According to PBE, CsCoHfI7 (R3m) has a net moment of 0.00 μB per atom.

At the PBE0@PBE level, BaHgO₂ (R3̄m) (-1.5% biaxial strain parallel to (0001), zero out-of-plane strain) shows a computed smallest direct gap of 4.873 eV.

According to r2SCAN, LiV₃O₆ (C2) has a largest atomic moment of 1.05 μB, a magnetisation of 0.49 T, a size of the spin polarisation at Fermi level of 100 % and a lead of parallel spins over the best other order of 23.8 meV per magnetic atom.

At the r2SCAN with the coupling to phonons level, Li₂AuGa₂ (R3̄m) shows a Sommerfeld coefficient γ in r2SCAN of 2.91 mJ/(mol K²).

According to r2SCAN, SrB₂C₆ (Fmm2) has a net moment of 0.00 μB per atom.

According to r2SCAN, Si, doped with 10^18 cm⁻³ In, grown at 1050 °C (remark: in holes, at the solubility limit) has a log10 of the doping limit per cm³ of 17.66.

According to r2SCAN, NaAgLuF₅ (Pmc2₁) has a net moment of 0.00 μB per atom.

At the PBE level, nickel(II) oxide (Fm3̄m) shows a shear modulus of 74 GPa and a Young's modulus of 198 GPa. In experiments on it, the shear modulus is 84 GPa (298 K, fully dense) and the Young's modulus is 220 GPa (298 K, fully dense).

According to LDA (VWN), Hf₃BPb (Pm3̄m) has a density of states within about 0.2 eV of the Fermi level of 0.559 states/eV per atom.

At the r2SCAN+rVV10 level, Ac2BrF5 (P-3) shows a hole self-trapping energy of 0.98 eV and a depth of the self-trapped hole's level of 2.55 eV.

At the PBEsol level, TaRhCo₂ (P4/mmm) shows a density of states within about 0.2 eV of the Fermi level of 0.855 states/eV per atom, a mean Fermi velocity of 3.047 10⁵ m/s, a shear modulus (Hill average) of 152.6 GPa, a Young's modulus (Hill average) of 387.0 GPa, an elastic constant C11 of 427.9 GPa and an elastic constant C12 of 223.1 GPa.

At the a constant relaxation time in r2SCAN with spin-orbit coupling level, TlCuTe (Pnma) (temperature: 300, doping: 20) shows a Seebeck coefficient with 10²⁰ electrons per cm³ at 300 K from the bands alone of -47 μV/K and a Seebeck coefficient with 10²⁰ holes per cm³ at 300 K from the bands alone of 107 μV/K.

At the r2SCAN+rVV10 level, CsInS₂ (C2/c) shows a highest vibration at Γ, without the longitudinal shift of 350 cm⁻¹, a strongest Raman line between 120 and 400 cm⁻¹ of 293 cm⁻¹, a scattering efficiency of the strongest Raman line between 120 and 400 cm⁻¹ of 368.3 10⁻⁹ per cm and steradian, a scattering efficiency of all the Raman lines between 120 and 400 cm⁻¹, longitudinal ones aside of 1031.6 10⁻⁹ per cm and steradian and a share of the strongest Raman line between 120 and 400 cm⁻¹ in the spectrum's area of 27 %.

At the r2SCAN level, LiGa2F5 (C2) shows a volume of 16.7 Å³ per atom.

At the r2SCAN level, indium bismuthide (P6₃/mmc) shows a volume of 30.9 Å³ per atom. Measurements on InBi (P4/nmm) find a volume of 29.88 Å³/atom (diffraction).

At the a learned potential, quasi-harmonic to first order, on a structure that the potential relaxed and DFT didn't level, MoZn9 (R-3m) shows a mean linear thermal expansion at 300 K by a learned potential of 18.3 10⁻⁶/K, a mean Grüneisen parameter at 300 K by a learned potential of 2.02, a thermal pressure coefficient at 300 K by a learned potential of 5.53 MPa/K, a thermal expansion along a at 300 K by a learned potential of 17.9 10⁻⁶/K, a thermal expansion along b at 300 K by a learned potential of 17.9 10⁻⁶/K and a thermal expansion along c at 300 K by a learned potential of 19.0 10⁻⁶/K.

According to PBE, B2 MgY (Pm-3m) has a volume of 27.4 Å³ per atom. In experiments on it, the volume is 27.65 Å³/atom (diffraction).

According to PBEsol, D022 titanium trialuminide has a lowest optical phonon at the zone centre (negative if imaginary) of 202.6 cm⁻¹, a resistivity from phonons at 300 K (in the basal plane) of 9.654 μΩ cm, a resistivity from phonons at 300 K (along c) of 10.46 μΩ cm, an electron-phonon coupling constant λ of 0.161 and an electrons' mean free path at 300 K of 15.43 nm. In experiments on TiAl3 (I4/mmm), the resistivity is 20 μΩ cm (film, approximate value).

At the r2SCAN+rVV10 level, RbTlO2 (R-3m) shows a volume of 16.5 Å³ per atom.

According to a hybrid's calculation of manganese's light (HSE06 ΔSCF on r2SCAN+U's structure, scaled to measurement), K2Mg2Be3F12 (P213) has an energy of Mn²⁺'s emission of 2.20 eV.

According to the learned potential PET-MAD, at its own relaxed structure and not DFT's, BaLaAlRuO6 (R3) has a volume in a learned potential, at its own relaxed structure of 11.87 Å³ per atom, a formation energy in a learned potential, at its own relaxed structures of -2.720 eV per atom and an energy above rivals in a learned potential, at its own relaxed structures of 109 meV per atom.

At the PBE level, CrGaB (Cmcm) shows a net moment of 0.00 μB per atom.

At the r2SCAN level, TlCrS₂ (R3̄m) shows an energy of formation of -0.83 eV per atom.

According to r2SCAN, Na₂BeSi (Cmcm) has a volume of 20.7 Å³ per atom.